{"formula": "triclinic LiC32O4N2H33", "sg": "P1", "case": "(1-10) surface plane", "xc": "r2SCAN+D4", "surface energy [J/m²]": 0.11}
{"formula": "tetragonal MgSnN2 (magnesium tin nitride)", "sg": "I-42d", "case": "+1% strain applied along the [100] axis", "xc": "r2SCAN", "calculated smallest direct gap [eV]": 1.485, "expt.": "unstrained MgSnN2 (alloy, Fm-3m): band gap 2.3 eV"}
{"formula": "tetragonal Ru2NbSc", "sg": "P4/mmm", "xc": "r2SCAN", "mean interband ε2 from 800 to 2500 nm": 26}
{"formula": "AgZnAl2", "sg": "P2/m", "xc": "r2SCAN", "field gradient Vzz (Ag) [×10²¹ V/m²]": -4.55, "field gradient's asymmetry (Ag)": 0.04, "field gradient Vzz (Zn) [×10²¹ V/m²]": -4.17, "field gradient's asymmetry (Zn)": 0.16, "quadrupole coupling size (Zn) [MHz]": 12.3, "highest NQR line (Zn) [MHz]": 3.68}
{"formula": "orthorhombic AgYBaTeSe2", "sg": "Cmcm", "xc": "r2SCAN+rVV10", "remark": "has imaginary modes", "most imaginary phonon frequency [cm-1]": -24, "highest phonon frequency [cm-1]": 202, "highest longitudinal phonon frequency at gamma [cm-1]": 202}
{"formula": "cubic Sc4CaSrO8", "sg": "F-43m", "case": "+2.25% isotropic strain within the (110) plane", "xc": "rigid-ion Morse (force field)", "lowest optical phonon at the zone centre (negative if imaginary) [cm⁻¹]": 141.1}
{"formula": "orthorhombic InOBr (indium oxybromide)", "sg": "Pmmn", "xc": "r2SCAN+rVV10", "lattice thermal conductivity in its best direction at 300 K by the Boltzmann equation in r2SCAN [W/(m K)]": 6.94}
{"formula": "tetragonal PaCl4 (protactinium tetrachloride)", "sg": "I41/amd", "xc": "HSE06", "largest spin moment on one atom [μB]": 1.019}